sellaite (MgF2): calculated and measured properties

Heat capacity at 300 K: calculated: GGA-PBEsol 61.26 J/(K mol MgF2); r2SCAN meta-GGA 60.18 J/(K mol MgF2); first-order quasi-harmonic phonons in HSE06 (with r2SCAN's k-mesh correction) 61.8 J/(K mol MgF2) | lab: 61.6 J/(mol K) (heat capacity, 298 K); 63.77 J/(mol K) (heat capacity, tetragonal, single crystal)
Grüneisen parameter at 300 K: calculated: r2SCAN meta-GGA 0.935; first-order quasi-harmonic phonons in HSE06 (with r2SCAN's k-mesh correction) 1.04; GGA-PBEsol 0.948 | lab: 1.22; 1.21 (298 K); 1.216 (rutile, 298 K, using Hill average bulk modulus, pulse ultrasonic)
Bulk modulus: calculated: LAK 111 GPa; optB86b-vdW 96.9 GPa; AM05 93.2 GPa; BLYP 89.4 GPa; DFT-LDA 112 GPa; PET-OMAD, Reuss's bound at 300 K, on a structure that the potential relaxed and DFT didn't 90.5 GPa; HSE06 hybrid DFT 100.6 GPa; r2SCAN meta-GGA 105 GPa; PBEsol, Reuss's bound at 300 K, on the crystal relaxed again in that 91.5 GPa; GGA-PBE 91 GPa; vdW-DF2 94.8 GPa; HSE06+D3 107 GPa; revPBE+D3 92.6 GPa; OFR2 105 GPa | lab: 105.1 GPa (Brillouin scattering at room temperature)
Young's modulus: calculated: GGA-PBEsol 129.8 GPa; revPBE+D3 126 GPa; HSE06 hybrid DFT 137.8 GPa; r2SCAN meta-GGA 141 GPa; r2SCAN+D3 142 GPa; GGA-PBE 125 GPa; DFT-LDA 138 GPa; vdW-DF3-opt2 131 GPa; PBE0 137.6 GPa; SCAN 142 GPa; MS2 138 GPa; HSEsol 141 GPa; OFR2 134 GPa; GAM 128.9 GPa | lab: 139 GPa; 140 GPa (single crystal); 114 GPa (298 K, Irtran 1); 138.5 GPa (tetragonal)
Volume: calculated: SevenNet-0 (machine-learned potential) 11.29 Å³/atom; SevenNet-l3i5+D3(BJ) (machine-learned potential) 11.02 Å³/atom; PBEsol+D3(BJ) 10.81 Å³/atom; PW91 11.59 Å³/atom; r2SCAN meta-GGA 10.85 Å³/atom; revPBE 11.82 Å³/atom; GGA-PBE 11.36 Å³/atom; GGA-PBEsol 10.93 Å³/atom; MACE-MPA-0 (machine-learned potential) 11.42 Å³/atom; optB88-vdW 11.27 Å³/atom; PBE+U 11.28 Å³/atom; HSE06 hybrid DFT 10.97 Å³/atom; DFT-LDA 10.66 Å³/atom; PBE0 10.96 Å³/atom | lab: 10.87 Å³/atom (diffraction); 10.73 Å³/atom (diffraction)
Cohesive energy: calculated: GGA-PBE 4.79 eV/atom; r2SCAN+rVV10 5.07 eV/atom; AFQMC 4.995 eV/atom; the RPA on formation and cohesion (on r2SCAN's orbitals) 4.76 eV/atom; AFQMC, on the r2SCAN structure 4.99 eV/atom; RPA, on the r2SCAN structure 4.76 eV/atom; diffusion Monte Carlo on cohesion (with LDA's fixed nodes) 4.97 eV/atom; r2SCAN meta-GGA 4.99 eV/atom; diffusion Monte Carlo, on the r2SCAN structure 4.97 eV/atom | lab: 1471 kJ/mol, or 5.082 eV per atom (atomization energy of the solid); 336.82 kcal/mol, or 4.8686 eV per atom (single crystal, atomization enthalpy at 298.15 K)
Lattice constant c: calculated: PBE0 3.056 Å; PBE+D3(BJ) 3.081 Å; HSEsol 3.034 Å; HSE06 hybrid DFT 3.054 Å; B3LYP 3.063 Å; GGA-PBE 3.084 Å; MS2 3.045 Å; DFT-LDA 3.012 Å; revTPSS 3.067 Å; vdW-DF3-opt2 3.069 Å; vdW-DF-cx 3.08 Å; r2SCAN meta-GGA 3.046 Å; GGA-PBEsol 3.055 Å; r2SCAN0 3.026 Å | lab: 3.016 Å (diffraction); 3.052 Å (tetragonal, 298 K); 3.05 Å (sellaite, rutile type, 291 K, X-ray diffraction)
Band gap: calculated: mBJ 10.83 eV; revTPSS 7.02 eV; PBE+D3(BJ) 6.99 eV; DD-RSH-CAM 14.30 eV; GW (G₀W₀@r2SCAN) 12.57 eV; DFT-LDA 6.75 eV; GW (G₀W₀@PBEsol) 11.43 eV; GGA-PBEsol 6.89 eV; SCAN 8.06 eV; HSE06 hybrid DFT 9.47 eV; r2SCAN meta-GGA 8.07 eV; PBE0 10.15 eV; PBEsol-1/2, on the r2SCAN structure 10.75 eV; HSE06+D3(BJ) 9.33 eV | lab: 12.4 eV (reflectance); 11.8 eV (optical gap, single crystal)
Lattice thermal conductivity at 300 K: calculated: PET-OMat-S (machine-learned potential) 17.82 W/(m K); Boltzmann equation in PET-MAD (on a structure that the potential relaxed and DFT didn't), by the Boltzmann equation in a learned potential 22.55 W/(m K); r2SCAN meta-GGA 22 W/(m K); PET-MAD-S 1.6 (machine-learned potential) 22.34 W/(m K); Boltzmann equation in r2SCAN 22.39 W/(m K); Slack's formula on r2SCAN's elastic constants 12.6 W/(m K); GGA-PBEsol 19.85 W/(m K) | lab: 14.7 W/(m K) (thermal conductivity, polycrystal, hot-pressed); 0.151 W/(cm K), or 15.1 W/(m K) (thermal conductivity, 293 K); 15 W/(m K) (thermal conductivity, 293 K); 14.6 W/(m K) (thermal conductivity, polycrystal, Irtran 1)